Computed values

With r2SCAN+U+rVV10, we obtain for Cu(NH3)2CO3 (space group P21/c) a V/N of 8 Å³/atom. In the lab, it shows a volume of 8.48 Å³/atom (diffraction).
Calculations on Cs2UBr6Cl (space group R-3) with DFT-HSE06 yield a largest sphere-integrated U moment magnitude of 1.19 μB.
With DFT-r2SCAN, we obtain for Sc8CS3 (space group R-3m) a Re εr at 633 nm wavelength of -0.74 and an imaginary part of the dielectric function at 633 nm of 12.
Calculations on cubic boron arsenide (110) deposited on tetragonal BST50 (100) [perovskite (110)] with r2SCAN+rVV10 yield a work of separation (WoS) of 1.52 J/m2, a shortest nearest-neighbour distance across the interface of 1.42 angstrom and an interface dipole of 1.23 eV.
With DFT-r2SCAN, we obtain for YCoIn4Ga (space group P4/mmm) a dNN(Co–In) of 2.66 angstrom and a dNN(Y–Ga) of 3.16 angstrom.
With DFT-r2SCAN, we obtain for the MnGaSi(110) surface (space group P4/nmm) a surface energy γ of 1.4 J/m2.
Calculations on C20H24CuN18O8 (space group P-1) with DFT-HSE06 yield a largest sphere-integrated Cu moment magnitude of 0.76 μB.
With DFT-r2SCAN, we obtain for Fe6Ga2Al (space group C2/m) a Ga magnetic moment of -0.10 μB and an Al magnetic moment of -0.12 μB.